DFT results

Y3GaS6 [R3] was studied in HSE, where its calculated VBM–CBM gap equals 2.55 eV. Experiment gives Y3GaS6 (Cmc21) a band gap of 2.88 eV (powder, optical absorption edge).
NaSc2S3 [P63/mmc, hexagonal] was studied in HSE, where its calculated VBM–CBM gap equals 0.00 eV.
RhVS3 [R-3, rhombohedral] was studied in r2SCAN+rVV10, where its calculated VBM–CBM gap equals 0.54 eV.
GaAl2P3 [C222] was studied in r²SCAN, where its calculated VBM–CBM gap equals 1.92 eV.
NH4Cl·NH3 [Pca21] was studied in HSE, where its calculated VBM–CBM gap equals 6.24 eV.
Within HSE, La4Sn3 [I-43d, cubic] is found to have a calculated VBM–CBM gap of 0.00 eV.
Within r²SCAN, Ga4Al3P6As [R3m] (-1% biaxial strain in the (10-10) plane) is found to have a calculated VBM–CBM gap of 1.58 eV.
CsGeH3 [R3m, rhombohedral] was studied in HSE, where its calculated VBM–CBM gap equals 2.74 eV.
Within HSE, Al5As3S3 [P3m1, trigonal] is found to have a calculated VBM–CBM gap of 0.00 eV.
wulfenite (lead molybdate) was studied in RS-DDH, where its calculated VBM–CBM gap equals 4.14 eV.
La3Y2LuO9 [P3m1, trigonal] was studied in BEEF-vdW, where its calculated VBM–CBM gap equals 3.40 eV.
Within r2SCAN+rVV10, Cs2GeI2Br4 [I4/mmm] is found to have a calculated VBM–CBM gap of 0.31 eV.
monoclinic scandium oxide (uniaxial [001] strain of +1.5%) was studied in r2SCAN+rVV10, where its calculated VBM–CBM gap equals 4.01 eV. In experiments on unstrained Sc2O3 (cubic, Ia-3), the band gap is 6.0 eV.
Within HSE, Cu3Zn [P63/mmc, hexagonal] is found to have a calculated VBM–CBM gap of 0.00 eV.
Within r²SCAN, NaLi3Pa4O12 [Im-3, cubic] is found to have a calculated VBM–CBM gap of 3.49 eV.
Ba2Au4Zn3Ge [P-4m2] was studied in r²SCAN, where its calculated VBM–CBM gap equals 0.00 eV.
gallium nitride [R3m, rhombohedral] was studied in GGA-PBEsol, where its calculated VBM–CBM gap equals 1.79 eV. Experiment gives GaN (2H, P63mc) a band gap of 3.39 eV (direct).
Within HSE, K4U3PuS8 [R-3m] is found to have a calculated VBM–CBM gap of 0.32 eV.
H4MnAs3NS6 [R3] (+2.25% biaxial strain in the (0001) plane, other dimensions held) was studied in r2SCAN0, where its calculated VBM–CBM gap equals 4.07 eV. In the lab, unstrained H4MnAs3NS6 (R3) shows a band gap of 2.08 eV (optical absorption edge).
YAg5Sb [P4/mmm] was studied in HSE (remark: doubtful: it relaxed to a cell whose proportions differ from the given one's by over 8%), where its calculated VBM–CBM gap equals 0.00 eV.
BiSbP2S2 [P1, triclinic] was studied in HSE06+D3, where its calculated VBM–CBM gap equals 1.40 eV.
Within HSE, manganese ditelluride [R-3m, rhombohedral] is found to have a calculated VBM–CBM gap of 0.00 eV.
Within r²SCAN, Sc3AuAl3Sn2 [P-62m, hexagonal] is found to have a calculated VBM–CBM gap of 0.00 eV.
cesium hexachloroantimonate [R-3, rhombohedral] (biaxially strained by +1.2% in the (0001) plane) was studied in r2SCAN+D3(BJ)-ATM, where its calculated VBM–CBM gap equals 2.44 eV.